Simulation summary

formula & space group & case & expt. & functional & remark & formation energy [eV/atom] \\
\hline
wurtzite MnTe & No. 186 & - & MnTe (P63/mmc): formation enthalpy = -111.3 kJ/mol (powder, 298 K, calorimetry) & HSE06 & - & -0.74 \\
ScPt2Zn & P4/mmm & - & - & PET-OMAD-S (machine-learned potential) & - & -0.95 \\
trigonal Cu3YS3 & No. 162 & - & - & r2SCAN & - & -1.01 \\
monoclinic Al2CuW3 & No. 10 & - & - & HSE06 & doubtful: it includes the strain energy of another functional's geometry & 0.19 \\
trigonal PtAgRbF6 & No. 149 & - & - & HSE06 & doubtful: it includes the strain energy of another functional's geometry & -1.83 \\
tetragonal In2CuAgS4 & No. 121 & - & - & PBEsol+D3(BJ) & - & -0.58 \\
tetragonal Sn2GaIn & No. 123 & - & - & r2SCAN & - & 0.18 \\
Co2NiPt3Si6 & Pm & - & - & PET-OMat-S (machine-learned potential) & - & -0.51 \\
tetragonal MnCr2V3 & No. 123 & - & - & r2SCAN & - & -0.07 \\
MgRuSi2O6 & C2/m & - & - & r2SCAN & - & -2.14 \\
hexagonal SrP & No. 194 & input structure: wurtzite (B4) & - & r2SCAN & - & -0.59 \\
tetragonal SnHgCuAgTe4 & No. 82 & - & - & optB88-vdW & doubtful: it includes the strain energy of another functional's geometry & -0.07 \\
tetragonal GaZn2Pt & No. 123 & - & - & HSE06 & - & -0.41 \\
monoclinic Ag2SiO3 & No. 14 & - & - & LDA & doubtful: it includes the strain energy of another functional's geometry & -1.52 \\
orthorhombic Co2MoTi3Si2Ge & No. 44 & - & - & HSE06 & doubtful: it includes the strain energy of another functional's geometry & -0.61 \\
monoclinic Al2SeS & No. 8 & - & - & PBEsol+D3 & doubtful: it includes the strain energy of another functional's geometry & -0.72 \\
monoclinic Sn3Zr4Sc2C3 & No. 15 & - & - & r2SCAN & - & -0.86 \\
AgIn3As2Te2 & P-4m2 & - & - & PBEsol & - & -0.20 \\
Y4Al2O & I4/mmm & - & - & r2SCAN & - & -1.13 \\
monoclinic La4SiSb & No. 15 & - & - & r2SCAN & - & -0.76 \\
tetragonal ThGeS & No. 139 & - & - & r2SCAN & - & -1.59 \\
orthorhombic PdKCsI4 & No. 47 & - & - & SevenNet-l3i5 (machine-learned potential) & - & -1.09 \\
Li5Cu6(P2O7)4 & P-1 & - & - & r2SCAN+U & - & -2.13 \\
monoclinic TiAg2S3 & No. 9 & - & - & PET-OMAD-S (machine-learned potential) & - & -0.64 \\